Calculated properties

ordered Ge₀.₂₅Si₀.₇₅ [P2/m, No. 10] by optB88-vdW (remark: without LO-TO splitting) -> maximum zone-center phonon frequency (no LO-TO splitting) 488 cm-1 [experiment: Ge0.25Si0.75 (diamond-type random alloy, Fd-3m): highest zone-centre phonon 502 cm⁻¹ (film, 300 K, Raman scattering)]
zinc-blende BeSe [F-43m], -0.5% biaxial strain in the (001) plane by LDA (remark: without LO-TO splitting) -> maximum zone-center phonon frequency (no LO-TO splitting) 526 cm-1 [experiment: BeSe (F-43m): highest zone-centre phonon 501 cm⁻¹ (film, Raman scattering)]
ZnCo2Te4 [Fd-3m] by r²SCAN (remark: without LO-TO splitting) -> maximum zone-center phonon frequency (no LO-TO splitting) 263 cm-1
Tl₄FrCl₅ [Immm, No. 71] by r2SCAN+rVV10 (remark: has imaginary modes; without LO-TO splitting) -> maximum zone-center phonon frequency (no LO-TO splitting) 177 cm-1
SnTi₈ [I4/mmm, No. 139] by PET-MAD-S 1.6 (machine-learned potential) (remark: without LO-TO splitting) -> maximum zone-center phonon frequency (no LO-TO splitting) 242 cm-1
ZnIO₄H [Cc, No. 9] by r2SCAN+rVV10 (remark: without LO-TO splitting) -> maximum zone-center phonon frequency (no LO-TO splitting) 3671 cm-1
Ba₃CdTa₂O₉ (barium cadmium tantalate) [P3̄m1, No. 164] by r²SCAN (remark: without LO-TO splitting) -> maximum zone-center phonon frequency (no LO-TO splitting) 829 cm-1
δ-tungsten mononitride [P6̄m2, No. 187] by PET-OMat-S (machine-learned potential) (remark: without LO-TO splitting) -> maximum zone-center phonon frequency (no LO-TO splitting) 387 cm-1
B19 nickel titanium [Pmma, No. 51] by SevenNet-l3i5 (machine-learned potential) (remark: doubtful: it relaxed to a cell whose proportions differ from the given one's by over 8%; without LO-TO splitting) -> maximum zone-center phonon frequency (no LO-TO splitting) 259 cm-1
AlMgSc [Imma, No. 74] by SevenNet-0 (machine-learned potential) (remark: without LO-TO splitting) -> maximum zone-center phonon frequency (no LO-TO splitting) 346 cm-1
Li2ZnIn2Se4S [Cm] by r²SCAN (remark: without LO-TO splitting) -> maximum zone-center phonon frequency (no LO-TO splitting) 378 cm-1
D03 Fe3Ga [Fm-3m] by HSE12 (remark: doubtful; without LO-TO splitting) -> maximum zone-center phonon frequency (no LO-TO splitting) 235 cm-1
PtFeTaTi [F4̄3m, No. 216] by PBEsol (remark: without LO-TO splitting) -> maximum zone-center phonon frequency (no LO-TO splitting) 220 cm-1
SnZrHfC [P3̄m1, No. 164] by HSE06 (remark: without LO-TO splitting) -> maximum zone-center phonon frequency (no LO-TO splitting) 593 cm-1
Hf₂FeLiO₆ [R3, No. 146] by MACE-MPA-0 (machine-learned potential) (remark: without LO-TO splitting) -> maximum zone-center phonon frequency (no LO-TO splitting) 663 cm-1
dolomite MgCaC₂O₆ by PBEsol (remark: without LO-TO splitting) -> maximum zone-center phonon frequency (no LO-TO splitting) 1442 cm-1 [experiment: highest zone-centre phonon 1441 cm⁻¹ (295 K, Raman)]